Calculated properties

PBEsol gives magnesium metagermanate ilmenite (8 GPa) a θD^el of 729.6 K.
PBEsol gives Ti2RuCu in P4/mmm a θD^el of 408.6 K.
r2SCAN gives HfWN in P3m1 a θD^el of 412.0 K.
vdW-DF-cx predicts that Sc₂InGaSe₆ in R3, #146 has a θD^el of 239.5 K.
r2SCAN predicts that TiAgGa₂ in P6̄m2, #187 has a θD^el of 360.6 K.
PBEsol predicts that AlB2-type ZrB2 in P6/mmm has a θD^el of 944.9 K. As measured, it has a Debye temperature of 910 K.
LDA predicts that B₃As₂Sb in I4̄m2, #119 has a θD^el of 602.1 K.
PBEsol gives SiGe in P6̄m2, #187 ((0001) plane strained biaxially by +2.4%) a θD^el of 437.4 K.
PBEsol predicts that MgIn₂GeN₄ in I4̄, #82 has a θD^el of 476.1 K.
SevenNet-0 (machine-learned potential) gives K₂O₆BrCl in R3m, #160 a θD^el of 164.8 K.
PBEsol predicts that Mg₂STe in P4̄m2, #115 has a θD^el of 234.9 K.
GFN1-xTB (tight binding) gives Cu₃AgBr₄ in Pm3̄m, #221 a θD^el of 205.7 K.
PET-OMAD-S (machine-learned potential) predicts that RbLi3I4 in Pm-3m has a θD^el of 157.7 K.
PBEsol predicts that ScInGaN3 in P3m1 (+0.75% biaxial strain in the (0001) plane) has a θD^el of 570.5 K.
PET-OMAD-S (machine-learned potential) gives Co2ZrSi2 in Fmmm a θD^el of 558.8 K.
PBEsol predicts that ZrNbC₂ in Pmmn, #59 ((2,2) superlattice) has a θD^el of 749.6 K.
PBE gives SrPb₃Se₄ in Pm3̄m, #221 a θD^el of 202.7 K.
PBEsol gives ZrNbCN in P3m1 a θD^el of 673.0 K.
PBEsol gives hexagonal Li3P in P63/mmc a θD^el of 655.5 K.
PBEsol predicts that wurtzite BeO in P63mc (at 12 GPa) has a θD^el of 1265 K. Experimentally, BeO (P63mc) at ambient pressure has a Debye temperature of 1173 K (approximate).
PBEsol predicts that VWCo₂Si₂ in Pmc2₁, #26 has a θD^el of 540.4 K.
PBEsol predicts that beta-cristobalite silica in I4̄2d, #122 has a θD^el of 470.3 K. As measured, SiO2 (amorphous) has a Debye temperature of 495 K (from elastic constants, low-temperature limit).
PBE gives alpha-scandium a θD^el of 359.9 K. In experiments on it, the Debye temperature is 345.3 K.
r2SCAN predicts that Al3Ag in P4/mmm (on the lattice of Ru3Ag) has a θD^el of 482.8 K.